Simulation summary

Hg in a 400 nm thick Ga₂₀In₁₆N₃₆ layer doped to 3 × 10¹⁶ cm⁻³
functional: VASP (PBE+U)
VOC: 1.43 V

TlCNO (space group Ima2)
functional: r2SCAN+rVV10
min. optical phonon freq.: -43 cm^-1
highest zone-centre phonon wavenumber with the longitudinal-optical (LO) correction: 2110 cm^-1

Ta3Nb (space group Fm-3m)
functional: PBE
N(E) within ~0.4 eV of EF: 1.296 states/eV per atom

KLaZr₂S₆ (space group C2/m)
functional: r2SCAN
ρ: 3.02 g cm⁻³
cohesive energy of the solid: 5.34 eV per atom

Mn2NiCu2 (space group C2/m)
functional: r2SCAN
shear modulus: 67 GPa
Young's modulus E: 173 GPa

LaPtGe (space group R32)
functional: r2SCAN
ρ: 10.07 g cm⁻³
E_hull (compound itself excluded from the hull): 18 meV atom⁻¹
cohesive energy of the solid: 5.69 eV per atom
electronic DOS g(EF): 0.32 per eV per atom

Pt (space group Fm-3m)
functional: AM05
Debye temperature from elastic constants: 243.9 K
measured: Debye temperature 240 K (compiled low-temperature limit)

1T-TaS₂ (space group P3̄m1)
functional: r2SCAN+rVV10
interlayer sliding barrier: 2.31 meV/Å^2
interlayer sliding barrier (at the harder gap if there are two): 2.31 meV/Å^2

KTe₂O₆ (space group C2/m)
functional: r2SCAN
conduction-band density of states effective mass: 1.21 m_0
minimum directional electron effective mass: 0.92 m_0
heaviest principal electron mass: 1.85 m_0
energy separation to the next conduction band at the CBM: 0.91 eV
hole density-of-states effective mass: 6.65 m_0
hole effective mass in the lightest direction: 2.97 m_0

cubic Rb₂Se, (001)-plane biaxial strain: +2.4%, cell clamped out of plane
functional: PBEsol
calculated E_gap: 1.72 eV

RhTe (space group P-3m1)
functional: r2SCAN+D4
ρ: 7.78 g cm⁻³
E_hull (compound itself excluded from the hull): 148 meV atom⁻¹
electronic DOS g(EF): 0.57 per eV per atom

ZnAl2O4 spinel (space group Fd-3m)
functional: SevenNet-0 (machine-learned potential)
heat of formation: -2.66 eV per atom
measured: formation enthalpy -2067 kJ/mol (cubic)

Sn₂S₃Se (space group Cm), biaxially strained by -0.75% in the (100) plane
functional: PBE+D3(BJ)
lowest Γ-point phonon frequency excluding acoustic modes (imaginary reported as negative): 64.79 cm^-1

Ca₂BiO₂(AsO₄) (space group Cmc2₁)
functional: r2SCAN with spin-orbit coupling
spin splitting at the top of the valence band with the r2SCAN meta-GGA: 0.000 meV
valence-band-edge Rashba constant calculated with r²SCAN: 0.01 eV Å
spin splitting at the bottom of the conduction band with the r2SCAN meta-GGA: 78 meV
valley splitting energy at the top of the valence band with the r2SCAN meta-GGA: 0.000 meV

TlAlSSe (space group R3m), (112̄0) slab, 7.3 Å thin film
functional: LDA
surface ionisation energy: 5.56 eV

hexagonal diamond Si (space group P6₃/mmc), ε_[0001] = +2.4%, uniaxial
functional: LDA
lowest Γ-point phonon frequency excluding acoustic modes (imaginary reported as negative): 104.8 cm^-1

Pt₄Sn (space group Cmmm)
functional: PBE
ρ: 18.08 g cm⁻³
E_hull (compound itself excluded from the hull): 26 meV atom⁻¹
cohesive energy of the solid: 5.33 eV per atom
electronic DOS g(EF): 0.97 per eV per atom

spinel CuInSnS₄ (space group Imma)
functional: r2SCAN
heat of formation: -0.59 eV per atom

Ta₂NbN₃ (space group P6̄2m)
functional: r2SCAN
ρ: 12.09 g cm⁻³
cohesive energy of the solid: 7.48 eV per atom
electronic DOS g(EF): 0.10 per eV per atom

ZrNbSi (space group I4/mmm)
functional: PBEsol, at 300 K with vibrations
finite-temperature volume V at 300 K (DFT-PBEsol, vibrations included): 17.78 Å^3/atom

Th₂TlC₂Te₂ (space group P2₁/c)
functional: r2SCAN+rVV10
net magnetization: 0.00 μB per atom

VNiSn (space group P6₃/mmc)
functional: r2SCAN
ρ: 8.27 g cm⁻³
cohesive energy of the solid: 4.34 eV per atom
electronic DOS g(EF): 0.71 per eV per atom

Zn₂SSe (space group P4̄m2), neutral antisite S on the Se sublattice (S_{Se}), periodic cell with 32 atoms
functional: PBE
average displacement of first-nearest-neighbor atoms away from the defect site: -0.088 angstrom
max. displacement of host atoms: 0.088 angstrom

LaVN₂ (space group P4/mmm)
functional: PBEsol
remark: not the ground state
calculated E_gap: 0.00 eV

I (space group I4/mmm), spin-unpolarized
functional: r2SCAN+D4
ρ: 5.38 g cm⁻³
electronic DOS g(EF): 0.479 per eV per atom
measured: I (I2 molecular solid, Cmce): density 4.93 g/cm³ (298 K)

Ti₂CuAl (space group I4/mmm)
functional: r2SCAN
N(E) within ~0.2 eV of EF: 1.091 states/eV per atom
average vF: 3.227 10⁵ m/s
unscreened plasma energy averaged over polarisation directions: 4.989 eV
free-carrier plasma energy in the ab plane: 5.276 eV
Drude plasma frequency for light polarized along c: 4.359 eV
direction-averaged ρλ: 7.624 10⁻¹⁶ Ω m²

anti-Ruddlesden–Popper Ba₄As₂O (space group I4/mmm)
functional: r2SCAN+rVV10
mean atomic volume: 32.5 Å^3/atom

Na₃Fe₂N₄ (space group Pnma)
functional: r2SCAN
heat of formation: -0.16 eV per atom

orthorhombic SrZrO₃ (space group Pnma)
functional: r2SCAN
ρ: 5.42 g cm⁻³
E_hull (compound itself excluded from the hull): -38 meV atom⁻¹
cohesive energy of the solid: 6.79 eV per atom
measured: density 5.48 g/cm³

LiMgCd₂ (space group I4/mmm)
functional: r2SCAN
net magnetization: 0.00 μB per atom

zircon-type LuPO4 (space group I41/amd)
functional: PBEsol
elastic constant C33: 381.8 GPa
elastic constant C44: 81.56 GPa
Poisson's ratio νH in the Hill approximation: 0.301
polycrystalline longitudinal elastic wave velocity vl: 6.231 km s⁻¹
transverse acoustic velocity vT in polycrystalline form: 3.325 km s⁻¹
Debye temperature from elastic constants: 490.6 K
measured: C33 382 GPa (Brillouin scattering), C44 84.6 GPa (Brillouin scattering), Poisson's ratio 0.31 (Hill average of elastic constants measured by Brillouin scattering), longitudinal speed of sound 6.396 km/s (single crystal, Hill average of earlier measured single-crystal elastic constants), transverse speed of sound 3.351 km/s (single crystal, Hill average of earlier measured single-crystal elastic constants), Debye temperature 495 K (as a Hill average, from the elastic constants)

PdPt₂In₂Ga (space group Cmmm)
functional: r2SCAN+rVV10
spin polarization of the current (negative for minority spin): 0.0 %
root mean square Fermi velocity: 9.94 10⁵ m/s
minimum plasma frequency over all directions: 2.65 eV
ρλ product: 16.0 10⁻¹⁶ Ω m²
best-axis ρλ product: 6.4 10⁻¹⁶ Ω m²
resistivity times electron mean free path along the axis where the product is largest: 68.1 10⁻¹⁶ Ω m²